Computed values

## Cr4Mn3 [I4/mmm]
DFT-r2SCAN results
formation enthalpy: 0.0 eV per atom

## BaCu3Ga2 [Cmcm]
DFT-r2SCAN results
density of states at the Fermi energy: 0.44 per eV per atom

## MnCoRuSn [F-43m], (110) surface
RPBE results
ΔE_H (RPBE): -0.66 eV

## La14ScSn [P4/mmm], 119Sn nuclear gamma resonance (NGR) spectrum
DFT-r2SCAN results
δ(Sn) relative to CaSnO3 or SnO2: 1.81 mm/s
EFG asymmetry parameter η at the Sn site: 0.00

## CsTlB2I8 [R-3]
r²SCAN+rVV10 results
ΔE_hull: 40 meV atom⁻¹
E_coh: 2.76 eV per atom
mass per unit volume: 4.86 g cm⁻³
formation enthalpy with spin-orbit coupling: -0.452 eV per atom

## RbSmS2 [R-3m]
r²SCAN+rVV10 results
bulk modulus B0: 47 GPa

## Sc3TiNb4N [P4/mmm]
DFT-r2SCAN results
volume: 18 A^3/atom

## VB2–4H-SiC(000-1) interface
DFT-r2SCAN results
interface energy: 1.33 J/m²

## La5Sn2Bi2 [Cmce], (100) slab
DFT-r2SCAN results
surface energy σ: 0.6 J/m²

## SrYAgSeS2 [Cmcm], electrons
r²SCAN with spin–orbit coupling results
peak τ-scaled power factor σS²/τ at 300 K: 5.0 ×10¹⁰ W/(m K² s)
peak τ-scaled power factor σS²/τ at 600 K: 15 ×10¹⁰ W/(m K² s)
peak τ-scaled power factor σS²/τ at 900 K: 26 ×10¹⁰ W/(m K² s)

## LiVIrAl [F-43m], lattice parameters set to LiTaIrAl values
DFT-HSE06 results
calculated direct band gap: 1.118 eV

## ScMg4Zr2 [I4/mmm]
DFT-r2SCAN results
density of states at the Fermi energy: 0.79 per eV per atom

## alpha-quartz GeO2 [P3121], Al on Ge's site
r²SCAN with HSE06 band edges results
(−/0) defect level above the top of the valence band: 2.25 eV
(−/0) defect level below the bottom of the conduction band: 3.21 eV

## R-3m KLaTe2(01-12) on Pnma ScAlO3(110)
r²SCAN+rVV10 results
work of separation: 1.24 J/m²
closest atomic contact across the interface: 2.39 Å
dipole-induced potential shift at the interface: 0.423 eV

## Fm-3m Ir(100)/Pnma Sb2Se3(100)
r²SCAN+rVV10 results
closest atomic contact across the interface: 2.37 Å
dipole-induced potential shift at the interface: 0.51 eV

## P63/mmc AuSn(0001) on I-42d CuAlS2(110)
r²SCAN+rVV10 results
remark: this method failed a lab check: work of separation
work of separation: 0.534 J/m²

## C13H13Cl2CuN3OS [P-1]
r²SCAN+rVV10 results
net magnetization: 0.0 μB/atom

## ZrTi2Ag [P4/mmm]
DFT-r2SCAN results
density of electronic states g(E) within roughly 0.2 eV on either side of the Fermi level: 0.920 states/eV per atom
Fermi velocity averaged over the Fermi surface: 2.287 10⁵ m/s
free-carrier plasma energy averaged over all directions: 3.035 eV
ħω_p,ab: 3.162 eV
c-axis Drude plasma frequency: 2.763 eV
bulk resistivity × MFP, directional mean: 16.30 10⁻¹⁶ Ω m²

## Ba2SrI6 [P-62m], uniaxial strain ∥ [11-20]: +1.6%, transverse dimensions constant
PET-OMat-S (machine-learned potential) results
energy difference ΔE with respect to the unstrained lattice: 1.027 meV atom⁻¹
applied uniaxial stress (σ > 0 for tension): 0.477 GPa

## CaCoN [P42/mmc]
DFT-r2SCAN results
largest atomic magnetic moment: 1.40 Bohr magnetons
saturation magnetisation μ_0M_s: 0.00 T
energy of the lowest non-ferromagnetic order relative to the ferromagnetic state: -241 meV per magnetic atom

## Sr2NbO4 [I4/mmm]
HSEsol results
remark: without LO-TO splitting
highest phonon wavenumber at q = 0 (without LO–TO splitting): 640 cm⁻¹

## CaCrGe3 [P6_3/mmc]
DFT-r2SCAN results
perceptual lightness L*: 79
CIELAB red-green coordinate a*: -1
b* (CIELAB color): 1
colour coordinate C* (CIELAB): 1

## ReRh5Ni2 [I4/mmm], under 4 GPa
DFT-PBEsol results
volumetric change: -1.367 %

## zinc arsenate [P2_1/c], substitutional Mo on the As site, defect formation energy minimized over growth conditions
r²SCAN with HSE06 band edges results
formation energy ΔEf with the Fermi level at the center of the bandgap: -0.01 eV

## Tb2O2S [P-3m1], at 600 K
DFT-r2SCAN results
phonon frequency at 50% of cumulative κ_lat (grain size 100 nm): 87 cm⁻¹
phonon frequency at 90% of cumulative κ_lat (grain size 100 nm): 181 cm⁻¹

## Au5ZnIn [Cmcm]
DFT-r2SCAN results
average Bader volume per Au atom: 19.8 Å^3
average Bader volume per Zn atom: 11.5 Å^3
average Bader volume per In atom: 16.4 Å^3

## scheelite-type lutetium orthovanadate [I4_1/a], antisite Lu on the vanadium sublattice
r²SCAN with HSE06 band edges results
(2−/−) defect level above the top of the valence band: 1.64 eV
(2−/−) defect level below the bottom of the conduction band: 2.54 eV

## P6_3/mmc Tl(10-10)/I4/mmm Bi2O2Se(112)
r²SCAN+rVV10 results
closest atomic contact across the interface: 2.69 Å
dipole-induced potential shift at the interface: -0.284 eV

## MgMnInO4 [P4_122]
r²SCAN+U results
m*h,∥c: 4.0 m_0

## bismuth telluride [R3m]
r²SCAN+rVV10 results
remark: without LO-TO splitting
highest phonon wavenumber at q = 0 (without LO–TO splitting): 147 cm⁻¹
experiment: Bi2Te3 (rhombohedral tetradymite-type, R-3m): highest zone-centre phonon 138.7 cm⁻¹ (single crystal, 15 K, polarized Raman)

## LaFeAl [C2/m]
DFT-r2SCAN results
lanthanum 5d density of states at the Fermi energy per eV per lanthanum atom: 0.43
lanthanum 4f density of states at the Fermi energy per eV per lanthanum atom: 0.052
iron 3d density of states at the Fermi energy per eV per iron atom: 0.33
aluminum 3p density of states at the Fermi energy per eV per aluminum atom: 0.25

## BaInGa3 [I4mm]
DFT-r2SCAN results
imaginary dielectric function ε2 (interband only) at 0.5 eV: 49
imaginary dielectric function ε2 (interband only) at 0.75 eV: 37
imaginary dielectric function ε2 (interband only) at 1 eV: 22
imaginary dielectric function ε2 (interband only) at 1.25 eV: 22
imaginary dielectric function ε2 (interband only) at 1.5 eV: 27
imaginary dielectric function ε2 (interband only) at 2 eV: 23